First-principles data

compound  space group  experiment  theory  volume per atom [Å³ per atom]
In₂S₃ (indium(III) sulfide)  Immm  In2S3 (R-3c): volume = 21.83 Å³/atom (diffraction)  r2SCAN+rVV10  22.8